Computed values

Formula & Symmetry & Case & Method & Remark & Result & observed \\
\hline
UCe$_4$S$_{10}$ & I4/m & - & HSE06 & - & theoretical minimum vertical gap between the valence and conduction bands 1.53 eV & - \\
Ir$_2$Mg$_3$ & P$\bar{3}$m1 & - & BEEF-vdW & - & min. optical phonon freq. at Γ (imag. as negative) 85.99 cm^-1 & - \\
Y$_3$CTe$_2$ & C2/c & - & r2SCAN+rVV10 & - & C$_{abs}$/V of a small sphere in water (400–700 nm) 8.4 μm²/μm³; C$_{abs}$/V of a small sphere in water (700–1350 nm) 8.3 μm²/μm³ & - \\
P63mc ZnS(10-10) [4H polytype] on Fdd2 Sr3As4(110) & - & - & r2SCAN+rVV10 & - & work of separation 0.67 J/m2; minimum interfacial distance 2.49 Å; interface dipole Δ 1.31 eV & - \\
Sr6CaZr(BO3)6 & R-3 & O vacancy, site 18f at 0.01 0.26 0.19, in the growth that favours it most & r2SCAN with HSE06 band edges & - & defect formation energy ΔH$_D$,q (q = +2, E$_F$ = E$_V$) -5.49 eV; defect formation energy ΔH$_D$,q (q = +1, E$_F$ = E$_V$) -1.36 eV; defect formation energy ΔH$_D$,q (q = 0, E$_F$ = E$_V$) 2.22 eV; defect formation energy ΔH$_D$,q (q = -1, E$_F$ = E$_V$) 7.74 eV & - \\
CsLaTeBr$_2$ & Cmcm & - & r2SCAN+rVV10 shifted to the HSE06 gap & - & refractive index n along [100] at λ = 589 nm 2.32; n (E ∥ b, λ = 589 nm) 2.04; refractive index n in the crystallographic c direction at λ = 589 nm 2.32 & - \\
BaPd$_4$In$_6$ & P$\bar{6}$m2 & - & r2SCAN & - & C$_{abs}$/V of a small sphere in water (400–700 nm) 24 μm²/μm³; C$_{abs}$/V of a small sphere in water (700–1350 nm) 3.7 μm²/μm³ & - \\
Sc$_2$ZnGeN$_4$ & I$\bar{4}$ & ε$_{biax}$ = +0.8% in the (110) plane & HSE06 & - & theoretical minimum direct band gap 4.123 eV & - \\
Cr$_2$Rh$_3$ & I4/mmm & neutral O interstitial defect, Cr-rich environment, 25 atoms per supercell & PBEsol & - & defect formation enthalpy ΔH$_f$ -1.38 eV & - \\
La$_6$Sn$_2$AsSe$_3$ & C2/m & - & r2SCAN+rVV10 & - & lanthanum 5d density of states at the Fermi energy per eV per lanthanum atom 0.34; lanthanum 4f density of states at the Fermi energy per eV per lanthanum atom 0.057; tin 5s density of states at the Fermi energy per eV per tin atom 0.001; tin 5p density of states at the Fermi energy per eV per tin atom 0.21; arsenic 4s density of states at the Fermi energy per eV per arsenic atom 0.001; arsenic 4p density of states at the Fermi energy per eV per arsenic atom 0.047 & - \\
Ce$_4$Y$_{11}$S$_{22}$ & C2/m & - & r2SCAN & - & nearest-neighbour Y–S distance 2.66 Å; nearest-neighbour Ce–S distance 2.91 Å & - \\
Li$_2$ZnSi & F$\bar{4}$3m & - & SCAN & - & enthalpy of formation -0.27 eV atom⁻¹ & - \\
Ta$_2$VW & Fm$\bar{3}$m & - & r2SCAN & metallic, and in good metals electrons carry most of the heat & bulk/shear modulus ratio 2.35; longitudinal speed of sound 4.62 km s⁻¹; sound velocity v$_T$ (shear mode) 2.41 km s⁻¹; mean sound velocity v$_m$ 2.69 km s⁻¹; θ$_{Debye}$ 314 K; minimal lattice thermal conductivity (k$_{min}$) 0.81 W/(m·K) & - \\
UTl$_2$Cl$_6$ & P2$_1$/c & - & r2SCAN+U & - & magnitude of the spin contribution to the uranium magnetic moment in the presence of SOC 1.77 μB; total m$_s$ (with SOC) 1.90 μB per formula unit & - \\
Pb$_3$Ga$_3$SbSi$_2$O$_{14}$ & P321 & - & HSE06 & - & theoretical minimum vertical gap between the valence and conduction bands 4.47 eV; theoretical band gap with SOC 3.93 eV; theoretical SOC-corrected minimum direct gap 4.19 eV & - \\
MnCO3 & P2/c & at 300 K & r2SCAN+U & - & a-axis phonon thermal conductivity κ$_{ph}$ 4.3 W/(m·K); κ$_{ph}$ ∥ b 3.9 W/(m·K); lattice thermal conductivity along [001] 4.0 W/(m·K) & MnCO3 (R-3c): thermal conductivity 3.85 W/(m K) (polycrystal, 97% dense, 304 K, measured on a machined disk) \\
BaCuSF (barium copper sulfide fluoride) & P4/nmm & vacancy on the F sublattice & HSE06 & - & donor level (+1/0) above E$_v$ 2.00 eV; donor level (+1/0) below E$_c$ 0.77 eV & - \\
half-Heusler TaPtGa & - & - & r2SCAN & - & nearest-neighbour Pt–Ga distance 2.61 Å; nearest-neighbour Ta–Pt distance 2.61 Å & - \\
Ca$_2$AlF$_8$(100) surface & C2/m & 8.8 Å thick & PBEsol & - & D(E) averaged from about 0.2 eV below to about 0.2 eV above E$_F$ 0.937 states/eV per atom & - \\
ordered Ca$_3$Si$_{0.5}$Ge$_{0.5}$O & P4/mmm & - & PBEsol & - & enthalpy of formation -1.59 eV atom⁻¹ & - \\
Ti$_3$Ag & Pm$\bar{3}$n & - & r2SCAN & - & enthalpy of formation 0.03 eV atom⁻¹ & - \\
α-Ga$_2$O$_3$ (11$\bar{2}$0) covered by YNi & - & - & r2SCAN & - & interface energy -4.21 J/m2 & - \\
Ag$_2$MgSiS$_4$ & I$\bar{4}$2m & - & a hybrid's calculation of manganese's light (HSE06 ΔSCF on r2SCAN+U's structure, scaled to measurement) & - & luminescence energy of divalent manganese 1.938 eV & - \\
Sc3Ru2Ga & P4/mmm & - & HSE06 & - & min. optical phonon freq. at Γ (imag. as negative) 107.4 cm^-1 & - \\